First-principles data

Task: estimate the vdW-DF3-opt1 result for fluorite-type PtSn2(110) surface (Fm-3m, No. 225) (film 6.8 angstroms in thickness).
Answer: mean density of states in a window of roughly ±0.2 eV centred on EF 0.641 states/eV per atom

Task: estimate the PBEsol result for V2Ir3Al (P4/mmm, No. 123).
Answer: mean density of states in a window of roughly ±0.2 eV centred on EF 0.772 states/eV per atom, G_VRH 144.7 GPa, Hill-averaged Young's modulus 370.3 GPa, C11 529.8 GPa, C12 118.5 GPa and C13 207.8 GPa

Q: What does LDA give for the (001) surface of U2RuC2 (I4/mmm) (6.2 Å film)?
A: The mean density of states in a window of roughly ±0.2 eV centred on EF is 1.542 states/eV per atom, the electron spin polarization in an energy window around EF is 38.92 % and the highest spin moment of any atom is 0.625 μB.

Task: estimate the vdW-DF-C09 result for LaZn3Al (I4mm, No. 107) (P = 8 GPa).
Answer: mean density of states in a window of roughly ±0.2 eV centred on EF 0.433 states/eV per atom

Q: What does PBEsol give for Hf5Mo (Cmmm, No. 65) (in the unit cell of Ta5Mo)?
A: The mean density of states in a window of roughly ±0.2 eV centred on EF is 1.163 states/eV per atom.

Q: What does r2SCAN give for Si3Mo2C2N3 (R3m) (at 16 GPa)?
A: The mean density of states in a window of roughly ±0.2 eV centred on EF is 0.193 states/eV per atom.

Task: estimate the HSE06 result for Mg3La3Zn2Al (P-62m, No. 189).
Answer: mean density of states in a window of roughly ±0.2 eV centred on EF 0.626 states/eV per atom, G_VRH 22.73 GPa, Hill-averaged Young's modulus 58.49 GPa, C11 64.01 GPa, C12 34.56 GPa and C13 34.24 GPa

Task: estimate the LDA result for MgLa3Ru (Pm-3m, No. 221).
Answer: mean density of states in a window of roughly ±0.2 eV centred on EF 0.966 states/eV per atom

Task: estimate the MS-PBEl result for LaPt2Al2B (P4/mmm, No. 123).
Answer: mean density of states in a window of roughly ±0.2 eV centred on EF 0.547 states/eV per atom

Task: estimate the PBEsol result for TiGa3 (Pm-3m, No. 221) (in the unit cell of TiAl3).
Answer: mean density of states in a window of roughly ±0.2 eV centred on EF 0.574 states/eV per atom and mean Fermi velocity ⟨vF⟩ 5.366 10⁵ m/s

Q: What does LDA give for L10 AuCu (uniaxial strain ∥ [100]: -1%)?
A: The mean density of states in a window of roughly ±0.2 eV centred on EF is 0.256 states/eV per atom and the mean Fermi velocity ⟨vF⟩ is 11.09 10⁵ m/s.

Task: estimate the PBEsol result for the (110) surface of Mn3Fe3Ni4 (P4/mmm) (6.9 Å film).
Answer: mean density of states in a window of roughly ±0.2 eV centred on EF 1.260 states/eV per atom, electron spin polarization in an energy window around EF -22.62 % and highest spin moment of any atom 3.854 μB

Q: What does HISS give for TiPd7 (Fm-3m) (+3% biaxial strain in the (001) plane)?
A: The mean density of states in a window of roughly ±0.2 eV centred on EF is 0.520 states/eV per atom, the strain-induced change in total energy is 15.37 meV atom⁻¹ and the mean in-plane stress (negative in compression) is 4.937 GPa.

Measurements on WNi4 (alloy, Fm-3m) find a Young's modulus of 253 GPa (film, nanoindentation).
Q: What does r2SCAN give for WNi4 (I4/m)?
A: The mean density of states in a window of roughly ±0.2 eV centred on EF is 0.873 states/eV per atom, the G_VRH is 106.0 GPa, the Hill-averaged Young's modulus is 280.3 GPa, the C11 is 368.2 GPa, the C12 is 193.1 GPa and the C13 is 222.5 GPa.

Task: estimate the PBEsol result for HfRu2P2 (I4/mmm, No. 139).
Answer: mean density of states in a window of roughly ±0.2 eV centred on EF 0.338 states/eV per atom, G_VRH 95.38 GPa, Hill-averaged Young's modulus 252.3 GPa, C11 384.1 GPa, C12 148.5 GPa and C13 164.2 GPa

Task: estimate the rev-vdW-DF2 result for V2W (I4/mmm, No. 139).
Answer: mean density of states in a window of roughly ±0.2 eV centred on EF 1.175 states/eV per atom and mean Fermi velocity ⟨vF⟩ 4.262 10⁵ m/s

Task: estimate the r2SCAN result for Y2Cr2C3 (C2/m, No. 12) ((001) plane strained biaxially by +2%, remaining dimensions unchanged).
Answer: mean density of states in a window of roughly ±0.2 eV centred on EF 0.652 states/eV per atom, strain-induced change in total energy 12.05 meV atom⁻¹ and mean in-plane stress (negative in compression) 6.830 GPa

Task: estimate the r2SCAN+rVV10 result for ordered Sr0.5Ca0.5N2 (C2, No. 5).
Answer: mean density of states in a window of roughly ±0.2 eV centred on EF 0.431 states/eV per atom

Q: What does MS0 give for TaP2 (Immm, No. 71)?
A: The mean density of states in a window of roughly ±0.2 eV centred on EF is 0.100 states/eV per atom.

Q: What does LDA give for Li3Ga (Fm-3m)?
A: The mean density of states in a window of roughly ±0.2 eV centred on EF is 0.383 states/eV per atom and the mean Fermi velocity ⟨vF⟩ is 8.260 10⁵ m/s.

Task: estimate the BLYP result for MoW2 (Cmme) (on the lattice of TaW2).
Answer: mean density of states in a window of roughly ±0.2 eV centred on EF 0.573 states/eV per atom

Q: What does LDA give for Au2Cu2Sn(100) surface (P4/mbm, No. 127) (film 6.9 angstroms in thickness) (remark: doubtful)?
A: The mean density of states in a window of roughly ±0.2 eV centred on EF is 0.376 states/eV per atom.

Q: What does HSE06 give for ordered Sn0.6Ge0.1Si0.3 (R3m, No. 160) (+3% isotropic strain within the (0001) plane)?
A: The mean density of states in a window of roughly ±0.2 eV centred on EF is 0.054 states/eV per atom.

Task: estimate the HISS result for NbTa2Mo (F-43m, No. 216).
Answer: mean density of states in a window of roughly ±0.2 eV centred on EF 0.900 states/eV per atom and mean Fermi velocity ⟨vF⟩ 6.813 10⁵ m/s

Q: What does HSEsol give for Nb6PtSn (Pm-3, No. 200)?
A: The mean density of states in a window of roughly ±0.2 eV centred on EF is 1.108 states/eV per atom.

Q: What does r2SCAN give for Ba2IrAu (R3m)?
A: The mean density of states in a window of roughly ±0.2 eV centred on EF is 0.663 states/eV per atom and the mean Fermi velocity ⟨vF⟩ is 2.275 10⁵ m/s.

Q: What does r2SCAN give for CeRu2CP (Cmcm, No. 63)?
A: The mean density of states in a window of roughly ±0.2 eV centred on EF is 1.083 states/eV per atom.

Task: estimate the LDA result for CoPt2Sn (P4/mmm, No. 123) (remark: not the ground state).
Answer: mean density of states in a window of roughly ±0.2 eV centred on EF 0.864 states/eV per atom, mean Fermi velocity ⟨vF⟩ 1.948 10⁵ m/s, electron spin polarization in an energy window around EF -34.58 % and highest spin moment of any atom 0.728 μB

Task: estimate the r2SCAN+D3(BJ) result for HfZr2CN2(110) surface (I4/mmm, No. 139) (film 4.6 angstroms in thickness).
Answer: mean density of states in a window of roughly ±0.2 eV centred on EF 0.441 states/eV per atom

Task: estimate the HISS result for SnAs(10-10) surface (P63/mmc, No. 194) (film 13.7 angstroms in thickness).
Answer: mean density of states in a window of roughly ±0.2 eV centred on EF 0.260 states/eV per atom

Q: What does r2SCAN+D3(BJ)-ATM give for SrPd2Si2 (P4/nmm, No. 129) (shear strain of +3.38% between the [001] and [110] directions)?
A: The mean density of states in a window of roughly ±0.2 eV centred on EF is 0.425 states/eV per atom, the strain-induced change in total energy is 3.864 meV atom⁻¹ and the shearing stress (τ) is 2.014 GPa.

Task: estimate the r2SCAN result for Ta2Ge (I4/mcm) (on the lattice of Hf2Ge).
Answer: mean density of states in a window of roughly ±0.2 eV centred on EF 0.625 states/eV per atom, Drude plasma energy ħω_p averaged over directions 3.528 eV, basal-plane Drude plasma energy ħω_p 3.015 eV, Drude plasma frequency for light polarized along c 4.376 eV, product of resistivity and electron mean free path, averaged over directions 16.40 10⁻¹⁶ Ω m² and bulk resistivity × MFP, basal plane 20.70 10⁻¹⁶ Ω m²